{"formula": "LaPd4B", "sg": "P6/mmm", "xc": "DFT (r2SCAN)", "wavelength of the reflectance dip [nm]": 740, "reflectance at the dip minimum [%]": 54}
{"formula": "CuPt2S4", "sg": "P2/m", "xc": "hybrid DFT (HSE06)", "calculated energy band gap [eV]": 0.90}
{"formula": "InGaAs2", "case": "S migration by the vacancy mechanism, ordered zinc-blende, on As's site, paired with a vacancy of As, charge +2", "xc": "RPA+ on HSE06's orbitals", "remark": "The search reached its limit of time before it had tried every likely hop, so a lower path is likelier than usual; The guest and the vacancy have formal charges of one sign, so they may repel, and be kept together only by the definition; The program warned of gap_may_close; this method missed its lab check", "diffusion barrier along [0 1 0] [eV]": 2.30}
{"formula": "BaPb4O5", "sg": "P4/n", "xc": "HSEsol", "remark": "without LO-TO splitting", "ω_max(Γ) [cm⁻¹]": 499}
{"formula": "Na3NpO4(OH)2·6H2O", "sg": "C2/c", "xc": "hybrid DFT (HSE06)", "calculated energy band gap [eV]": 3.69}
{"formula": "Pd₂In₃", "sg": "P3̄m1", "case": "-2.4% uniaxial strain parallel to [0001]", "xc": "DFT (PBEsol)", "lowest zone-centre optic mode frequency (negative when imaginary) [cm⁻¹]": 89.87}
{"formula": "Sr(OH)I·4H₂O", "sg": "P1̄", "xc": "r2SCAN+rVV10", "nearest-neighbour bond length d(O–H) [Å]": 0.97, "nearest-neighbour bond length d(H–I) [Å]": 2.55, "nearest-neighbour bond length d(Sr–O) [Å]": 2.56}
{"formula": "Hf₂V₂C₃", "sg": "C2/m", "xc": "DFT (r2SCAN)", "smallest unscreened plasma frequency for any polarisation direction [eV]": 2.56, "largest plasma energy ħω_p along any direction [eV]": 3.64, "ħω_p,a [eV]": 3.23, "plasma frequency ω_p along b [eV]": 3.64, "ħω_p,c [eV]": 2.74, "r.m.s. velocity on the Fermi surface [10⁵ m/s]": 3.74}
{"formula": "Tl₂NiCrF₆", "sg": "I4/mmm", "xc": "r2SCAN+U", "convex hull distance ΔE_hull [meV/atom]": 87, "mass density [g/cc]": 7.35, "DFT+SOC formation energy [eV per atom]": -2.250}
{"formula": "Ti₃SiC", "sg": "Cmcm", "xc": "SevenNet-l3i5 (machine-learned potential)", "lowest zone-centre optic mode frequency (negative when imaginary) [cm⁻¹]": 148.9}
{"formula": "rubidium lead trichloride", "sg": "R3̄", "xc": "r2SCAN+rVV10", "effective mass of electrons in the (001) plane [m0]": 0.75, "electron effective mass along the c axis [m0]": 1.3}
{"formula": "Ti₄WC₄N", "sg": "R3̄m", "xc": "DFT (r2SCAN)", "mean atoms-in-molecules (AIM) basin volume for Ti [Å3]": 7.7, "mean atoms-in-molecules (AIM) basin volume for W [Å3]": 10.9, "mean atoms-in-molecules (AIM) basin volume for C [Å3]": 11.7, "mean atoms-in-molecules (AIM) basin volume for N [Å3]": 11.7}
{"formula": "LaTaN₃", "sg": "P2₁/c", "xc": "DD-r2SCANH with spin-orbit coupling", "DD-r²SCANH E_g(min. direct) − E_g(fundamental) [eV]": 0.11}
{"formula": "farringtonite-type cobalt phosphate", "case": "absolute temperature 600 K", "xc": "r2SCAN+U", "κ_lat [W/m·K]": 2.0, "monoisotopic lattice thermal conductivity [W/m·K]": 2.0, "κ_L at 100 nm grain size [W/m·K]": 1.8, "lattice thermal diffusivity (D_lat) [mm²/s]": 0.70, "volumetric heat capacity at constant volume [MJ/(m³ K)]": 2.94, "anharmonic linewidth/frequency (heat-capacity-weighted, %)": 4.8}
{"formula": "Ba₃MoO₆", "sg": "C2/m", "case": "free holes", "xc": "r2SCAN with spin–orbit coupling", "thermoelectric power at 600 K and a carrier density of 1e+18 cm⁻³ [μV K⁻¹]": 696, "thermoelectric power at 600 K and a carrier density of 1e+19 cm⁻³ [μV K⁻¹]": 498, "thermoelectric power at 600 K and a carrier density of 1e+20 cm⁻³ [μV K⁻¹]": 305, "thermoelectric power at 600 K and a carrier density of 1e+21 cm⁻³ [μV K⁻¹]": 146}
{"formula": "Na₅Ag₂Tl₅(101̄4) surface", "sg": "R3̄m", "xc": "DFT (r2SCAN)", "surface formation energy [J m-2]": 0.39}
{"formula": "a-Si₀.₉₃Ca₀.₀₇O₁.₄₅N₀.₃₂", "xc": "r2SCAN+rVV10", "remark": "a learned potential made the glass; this method failed its lab check; its conductivities tend to be low", "thermal conductivity at 600 K from Allen-Feldman theory [W/m·K]": 1.14}
{"formula": "Ba₄B₂ON₄", "sg": "Cmce", "case": "O_{N} center", "xc": "hybrid DFT (HSE06)", "remark": "further charges may be stable", "(+/-) CTL above the VBM [eV]": 3.28, "(+/-) CTL below the CBM [eV]": 0.73}
{"formula": "ordered ZnSn₀.₅Si₀.₅As₂", "sg": "I4̄", "case": "absolute temperature 600 K", "xc": "DFT (r2SCAN)", "size of cubic forces relative to harmonic forces in per cent for classical thermal motion": 24, "% of heat-carrying phonon scattering from 4ph processes": 16, "percentage of κ_lat carried by phonon coherences": 2}
{"formula": "Mg2Cd5Te7", "sg": "R3m", "xc": "DFT (r2SCAN)", "directionally averaged hole effective mass (harmonic mean) [m0]": 0.309}
{"formula": "CaZnPN", "sg": "P4/nmm", "case": "with the lattice vectors of CaNiPN", "xc": "DFT (r2SCAN)", "average nearest-neighbor distance [Å]": 1.942, "mean bond length between the Zn site and its 4 nearest neighbours [Å]": 2.308}
{"formula": "C₁₀H₁₄N₄NiO₁₀", "sg": "P1̄", "xc": "rVV10", "maximum site-projected spin moment [μ_B]": 1.602}
{"formula": "LaBiGeO5", "sg": "Pbca", "xc": "DFT (r2SCAN)", "CBM effective mass [m0]": 0.59}
{"formula": "Hg₃BeTe₄", "sg": "P4̄3m", "case": "temperature: 300", "xc": "hybrid DFT (HSE06)", "lattice thermal conductivity along the c axis at 300 K (BTE, HSE06) [W/m·K]": 1.45}
{"formula": "UZr₃Tc₄(112) surface", "sg": "Pmmm", "xc": "DFT (r2SCAN)", "surface formation energy [J m-2]": 2.02}
{"formula": "lithium ditungstate", "sg": "P1̄", "case": "Zn_{Li} center, 2i position, fractional coordinates 0.14, 0.5, 0.77", "xc": "r2SCAN with HSE06 band edges", "remark": "further charges may be stable", "(+/0) CTL above the VBM [eV]": 3.67, "(+/0) CTL below the CBM [eV]": 1.44}
{"formula": "PtI4", "sg": "Pbca", "xc": "r2SCAN+rVV10", "mean atoms-in-molecules (AIM) basin volume for Pt [Å3]": 18.9, "mean atoms-in-molecules (AIM) basin volume for I [Å3]": 38.9}
{"formula": "In₇As₅Sb₂", "sg": "I4̄m2", "xc": "DFT (r2SCAN)", "atomic volume [A^3/atom]": 30.4}
{"formula": "YPd₂Bi(110) surface", "sg": "Fm3̄m", "case": "top layer YPd₂Bi, then YPd₂Bi", "xc": "DFT (r2SCAN)", "surface formation energy [J m-2]": 0.90}
{"formula": "OsOF5", "sg": "Pnma", "xc": "r2SCAN+rVV10", "atomic volume [A^3/atom]": 13.1, "experimental value": "volume = 14.82 Å³/atom (diffraction)"}
{"formula": "ordered Ta₇W₀.₅Mo₀.₅", "sg": "P4/mmm", "xc": "DFT (r2SCAN)", "wavelength of the reflectance dip [nm]": 570, "reflectance at the dip minimum [%]": 42}
{"formula": "ordered Mg₀.₂₅Cd₀.₇₅S", "sg": "P3m1", "case": "+3% [0001] uniaxial strain, lateral dimensions fixed", "xc": "hybrid DFT (HSE06)", "calculated energy band gap [eV]": 2.38}